First-principles data

We ran GGA-PBEsol on MgZn2Te3 (P3m1) and found that its wavenumber of the lowest-lying optical phonon at the Brillouin zone centre (negative if imaginary) is 34.77 cm^-1, its mean linear expansion coefficient α at 300 K is 6.471 ppm/°C, its α⊥c(300 K) is 7.631 ppm/°C, its linear thermal expansion coefficient parallel to the c axis at 300 K is 4.151 ppm/°C, its Grüneisen parameter at 300 K is 0.650 and its Cp(300 K) is 143.52 J/(mol K).

We ran PBEsol, harmonic on Ti2CN (R-3m) (element: Ti) and found that its top-to-bottom frequency ratio of the lowest-lying gap in the PBEsol phonon spectrum (1 when there is no gap) is 1.14, its PBEsol zero-point energy is 79.7 meV/atom, its vibrational entropy at 298 K (PBEsol) is 53.6 J/(mol K), its average Ti vibrational frequency (PBEsol) is 287 cm^-1, its PBEsol average force constant of titanium is 251 N/m and its 1D u_rms (Ti, 0 K, PBEsol) is 0.0367 Å.

We ran a learned potential, quasi-harmonic to first order, at constant pressure, on a structure that the potential relaxed and DFT didn't on BaCu2Ge2O7 (Pnma) and found that its constant-pressure heat capacity at 300 K from a machine-learning potential is 226 J/(mol K).

We ran r2SCAN, harmonic on KN3 (C2/m) and found that its high-to-low edge ratio of the lowest-lying vibrational band gap at the r2SCAN level (1 if no gap opens) is 3.01, its r2SCAN ZPE is 90.6 meV/atom, its entropy of lattice vibrations at 298 K at the r2SCAN level is 107.2 J/(mol K) and its harmonic phonon specific heat Cph at 298 K using the r2SCAN functional is 72.4 J/(mol K). Measurements on KN3 (tetragonal F5_2 type, I4/mcm) find a standard entropy of 85.98 J/(mol K) (298 K).

When orthorhombic CaVO3 (double counting: following, kelvin: 600) is calculated with PBEsol+DMFT at 600 K, paramagnetic, the Eg (DMFT, paramagnetic) is 0.0 eV, the DMFT mass enhancement is 1.8, the γ_DMFT per f.u. is 10.0 mJ/(mol K²), the max. long-lived local moment mz (DMFT, PM phase) is 0.5 μ_B and the largest DMFT instantaneous on-site magnetic moment (z component) is 1.58 μ_B. As measured, CaVO3 (Pnma) has a Sommerfeld coefficient of 9.25 mJ/(mol K²) (below 20 K, by heat-pulse calorimetry, on a polycrystal).

We ran a learned potential, harmonic, at constant volume, on a structure that the potential relaxed and DFT didn't on GdReH9 (P-6m2) (element: H) and found that its harmonic vibrational heat capacity at T = 298 K using a machine-learning force field (MLFF) is 104 J/(mol K).

When cubic strontium chromite (SrCrO3) (double counting: following, kelvin: 600) is calculated with PBEsol+DMFT at 600 K, the percentage of magnetic-ion-derived states at the poorer edge of the DMFT gap Eg, reported as 0 if Eg is zero or set by a wide band is 0.0 % and the electronic heat capacity coefficient by DMFT is 26.0 mJ/(mol K²).

When Er2NiGe6 (Amm2) is calculated with a learned potential, quasi-harmonic to first order, at constant pressure, on a structure that the potential relaxed and DFT didn't, the constant-pressure heat capacity at 300 K from a machine-learning potential is 217.8 J/(mol K).

When TaTiC2 (P4/mmm) is calculated with GGA-PBEsol, the mean linear expansion coefficient α at 300 K is 5.267 ppm/°C, the Grüneisen parameter at 300 K is 1.722, the Cp(300 K) is 72.04 J/(mol K) and the entropy (298.15 K) is 64.48 J/(mol K).

We ran a learned potential, harmonic, on a structure that the potential relaxed and DFT didn't on Ca3MgSiO6 (R-3c) (element: Ca) and found that its first phononic band gap edge ratio from a machine-learned interatomic potential (upper/lower, 1 when there is no gap) is 1, its EZP (ML potential) is 73.1 meV/atom, its vibrational entropy at 298 K from a machine-learning potential is 170 J/(mol K), its average vibrational frequency of Ca from a machine-learning potential is 245 cm^-1 and its √⟨u²⟩ per Cartesian direction for Ca at T = 298 K (machine-learned force field) is 0.068 Å.

When defect chalcopyrite mercury gallium sulfide (HgGa2S4) is calculated with GGA-PBEsol, the mean linear expansion coefficient α at 300 K is 8.736 ppm/°C, the Grüneisen parameter at 300 K is 0.637, the Cp(300 K) is 158.69 J/(mol K) and the entropy (298.15 K) is 225.40 J/(mol K).

We ran PBEsol, harmonic on LiBeBr3 (C2/c) and found that its top-to-bottom frequency ratio of the lowest-lying gap in the PBEsol phonon spectrum (1 when there is no gap) is 1.09, its PBEsol zero-point energy is 36.3 meV/atom and its vibrational entropy at 298 K (PBEsol) is 177.5 J/(mol K).

We ran PET-MAD, quasi-harmonic to first order, at constant pressure (on a structure that the potential relaxed and DFT didn't) on Lu4AgCu3O12 (Pm) and found that its constant-pressure heat capacity at 300 K from a machine-learning potential is 392 J/(mol K).

When RuIr (P4/mmm) is calculated with GGA-PBEsol, the entropy (298.15 K) is 64.30 J/(mol K).

We ran PBEsol, quasi-harmonic to first order, at constant pressure, with the electrons' part, if any on Sr3Mg3CuHg2 (P-62m) and found that its constant-pressure heat capacity at 300 K calculated with PBEsol is 230.4 J/(mol K).

We ran PET-OMAD-S (machine-learned potential) on RbKBr2 (P4/mmm) and found that its mean linear expansion coefficient α at 300 K is 41.90 ppm/°C, its Grüneisen parameter at 300 K is 1.657, its Cp(300 K) is 104.72 J/(mol K) and its entropy (298.15 K) is 208.36 J/(mol K).

We ran PET-OMAD-S (machine-learned potential) on LaRh3B (Pm-3m) and found that its wavenumber of the lowest-lying optical phonon at the Brillouin zone centre (negative if imaginary) is 111.4 cm^-1, its mean linear expansion coefficient α at 300 K is 8.350 ppm/°C, its Grüneisen parameter at 300 K is 1.668, its Cp(300 K) is 113.25 J/(mol K) and its entropy (298.15 K) is 165.95 J/(mol K).

We ran GGA-PBEsol on palladium diantimonide (PdSb2) (Pa-3) and found that its wavenumber of the lowest-lying optical phonon at the Brillouin zone centre (negative if imaginary) is 61.18 cm^-1, its mean linear expansion coefficient α at 300 K is 9.902 ppm/°C, its Grüneisen parameter at 300 K is 1.714, its Cp(300 K) is 73.77 J/(mol K) and its entropy (298.15 K) is 115.68 J/(mol K).

When BaPb2Sn2Te5 (C2/m) (temperature: 300) is calculated with PET-OMAD, anharmonic (SCPH), at 300 K (on a structure that the potential relaxed and DFT didn't), the volume at 300 K from SCPH with a machine-learned potential is 35.08 Å³/atom and the S_vib (300 K, SCPH, MLIP) is 533 J/(mol K).

We ran GGA-PBEsol on wurtzite magnesium selenide (MgSe) (P63mc) and found that its wavenumber of the lowest-lying optical phonon at the Brillouin zone centre (negative if imaginary) is 53.69 cm^-1, its mean linear expansion coefficient α at 300 K is 4.050 ppm/°C, its Grüneisen parameter at 300 K is 0.399, its Cp(300 K) is 46.08 J/(mol K) and its entropy (298.15 K) is 66.84 J/(mol K). When MgSe (phase not stated) is measured, the standard entropy is 62.8 J/(mol K) (298 K). When MgSe (rock salt, Fm-3m) is measured, the heat capacity is 47.98 J/(mol K) (298 K).

We ran PBEsol, quasi-harmonic to first order, at constant pressure, with the electrons' part, if any on LaRuSi2 (P21/m) and found that its constant-pressure heat capacity at 300 K calculated with PBEsol is 91.6 J/(mol K).

When hexagonal close-packed elemental magnesium (Mg) (at 1 GPa) is calculated with PET-OMAD-S (machine-learned potential), the entropy (298.15 K) is 30.41 J/(mol K). As measured, Mg (P63/mmc) at ambient pressure has a standard entropy of 32.68 J/(mol K) (298.15 K).

We ran PBEsol, quasi-harmonic to first order, at constant pressure, with the electrons' part, if any on Mg2Pd5Hg2Zn (P4/mmm) and found that its constant-pressure heat capacity at 300 K calculated with PBEsol is 247 J/(mol K).

We ran r2SCAN+rVV10, harmonic, at constant volume on K3NaBaSb2 (R3m) (element: Ba) and found that its harmonic phonon specific heat Cph at 298 K using the r2SCAN functional is 170.8 J/(mol K).

When defect chalcopyrite ZnGa2S4 (I-4) is calculated with GGA-PBEsol, the wavenumber of the lowest-lying optical phonon at the Brillouin zone centre (negative if imaginary) is 104.2 cm^-1, the mean linear expansion coefficient α at 300 K is 7.527 ppm/°C, the Grüneisen parameter at 300 K is 0.602, the Cp(300 K) is 156.52 J/(mol K) and the entropy (298.15 K) is 199.71 J/(mol K). In experiments on ZnGa2S4 (phase not stated), the heat capacity is 164.6 J/(mol K) (300 K, smoothed values).

When CaCd2Sb2 (P-3m1) is calculated with GGA-PBEsol, the wavenumber of the lowest-lying optical phonon at the Brillouin zone centre (negative if imaginary) is 43.58 cm^-1, the mean linear expansion coefficient α at 300 K is 15.76 ppm/°C, the α⊥c(300 K) is 13.16 ppm/°C, the linear thermal expansion coefficient parallel to the c axis at 300 K is 20.97 ppm/°C, the Grüneisen parameter at 300 K is 1.464 and the Cp(300 K) is 124.20 J/(mol K).

We ran GGA-PBEsol on fluorite calcium difluoride (CaF2) and found that its wavenumber of the lowest-lying optical phonon at the Brillouin zone centre (negative if imaginary) is 254.1 cm^-1, its mean linear expansion coefficient α at 300 K is 18.49 ppm/°C, its Grüneisen parameter at 300 K is 1.786, its Cp(300 K) is 67.59 J/(mol K) and its entropy (298.15 K) is 69.18 J/(mol K). Measurements on it find a linear thermal expansion coefficient of 20 10⁻⁶/K (polycrystal, hot-pressed), a Grüneisen parameter of 1.83 (298 K), a heat capacity of 67.03 J/(mol K) and a standard entropy of 68.5 J/(mol K) (298 K).

We ran PET-MAD corrected by r2SCAN, by thermodynamic integration on TiCu2P2 (P-3m1) and found that its Tm is 1386 K, its heat of fusion by a potential corrected by DFT is 85.5 kJ/mol and its volume change on melting (DFT-corrected potential) is 3.2 %.

We ran PBEsol+DMFT at 600 K with a fixed double counting on thiospinel CuV2S4 (double counting: fixed, kelvin: 600) and found that its percentage of magnetic-ion-derived states at the poorer edge of the DMFT gap Eg, reported as 0 if Eg is zero or set by a wide band is 0.0 % and its electronic heat capacity coefficient by DMFT is 30.8 mJ/(mol K²).

We ran PET-MAD, harmonic, at constant volume, on a structure that the potential relaxed and DFT didn't on AcOI (P4/nmm) and found that its harmonic vibrational heat capacity at T = 298 K using a machine-learning force field (MLFF) is 69.0 J/(mol K).

We ran GGA-PBEsol on AlB2-type vanadium diboride (VB2) (at 5 GPa) and found that its entropy (298.15 K) is 29.607 J/(mol K). Measurements on VB2 (P6/mmm) at ambient pressure find a standard entropy of 30.12 J/(mol K) (298.15 K).

When ordered RbI0.25Br0.75 (Pm-3m) is calculated with PET-OMAD-S (machine-learned potential), the mean linear expansion coefficient α at 300 K is 48.87 ppm/°C, the Grüneisen parameter at 300 K is 1.957, the Cp(300 K) is 53.72 J/(mol K) and the entropy (298.15 K) is 112.90 J/(mol K).